First-principles data

With rev-vdW-DF2, we obtain for rhombohedral molybdenum(IV) sulfide a volume of 18 Å³ per atom. In the lab, it shows a volume of 17.73 Å³/atom (diffraction).
With PBEsol, we obtain for AlGa$_{3}$Sn$_{4}$O$_{14}$ (space group P1, No. 1) a volume of 13 Å³ per atom.
With r²SCAN+rVV10, we obtain for Tl$_{3}$PbPu$_{2}$S$_{6}$ (space group C2/m, No. 12) a volume of 27 Å³ per atom.
With HSE06+D3(BJ), we obtain for VMo$_{3}$S$_{7}$Se (space group Cm, No. 8) a volume of 17 Å³ per atom.
Calculations on InGa$_{2}$AlAs$_{4}$ (space group I$\bar{4}$2m, No. 121) with TM yield a volume of 24 Å³ per atom.
Calculations on a random alloy of Pb0.25Sn0.75O (space group P4/nmm) with r²SCAN+rVV10 yield a volume of 18 Å³ per atom.
Calculations on CuHgBe$_{5}$AlTe$_{8}$ (space group P$\bar{4}$2m, No. 111) with r²SCAN yield a volume of 25 Å³ per atom.
Calculations on half-Heusler MgCuSb (space group F-43m) with LDA yield a volume of 19 Å³ per atom. As measured, MgCuSb (F-43m) has a volume of 19.55 Å³/atom (diffraction).
Calculations on Ni$_{5}$Cu$_{2}$Sn (space group I4/mmm, No. 139) with r²SCAN yield a volume of 12 Å³ per atom.
With r²SCAN, we obtain for MgTa$_{4}$O$_{11}$ (space group C2, No. 5) a volume of 12 Å³ per atom.
Calculations on W2Mo2Ir3Pt (space group Cmm2) with PET-OMat-S (machine-learned potential) yield a volume of 15 Å³ per atom.
With r²SCAN+rVV10, we obtain for Cs3NbPo4 (space group I-43m) a volume of 49 Å³ per atom.
Calculations on triclinic zinc molybdate with r²SCAN+rVV10 yield a volume of 14 Å³ per atom. Experimentally, it has a volume of 14.27 Å³/atom (diffraction).
Calculations on CuSi$_{2}$ (space group Fm$\bar{3}$m, No. 225) with SCAN yield a volume of 15 Å³ per atom.
With r²SCAN, we obtain for MnTi4N5 (space group I4/m) a volume of 10 Å³ per atom.
Calculations on K$_{3}$InI$_{4}$ (space group I4/mmm, No. 139) (ε_[100] = +2%, uniaxial) with PBEsol yield a volume of 43 Å³ per atom.
Calculations on Sr$_{6}$Si$_{2}$SO (space group C2/m, No. 12) with MACE-MPA-0 (machine-learned potential) yield a volume of 30 Å³ per atom.
Calculations on RbKAl$_{2}$Ta$_{2}$O$_{6}$F$_{6}$ (space group Cm, No. 8) with r²SCAN yield a volume of 14 Å³ per atom.
With r²SCAN, we obtain for ScHfTi$_{6}$N$_{8}$ (space group Fm$\bar{3}$m, No. 225) a volume of 10 Å³ per atom.
Calculations on ordered Sn$_{0.2}$Ge$_{0.7}$Si$_{0.1}$ (space group Cm, No. 8) with GFN1-xTB (tight binding) yield a volume of 25 Å³ per atom.
With MACE-MPA-0 (machine-learned potential), we obtain for Ti2PdAg (space group P4/mmm) a volume of 16 Å³ per atom.
With r²SCAN, we obtain for LiMg$_{2}$Ir (space group Fm$\bar{3}$m, No. 225) a volume of 16 Å³ per atom.
Calculations on HgMoF6 (space group R-3) with PBEsol yield a volume of 20 Å³ per atom.
Calculations on CsVN$_{2}$ (space group Fd$\bar{3}$m, No. 227) with PET-MAD-S 1.6 (machine-learned potential) yield a volume of 18 Å³ per atom.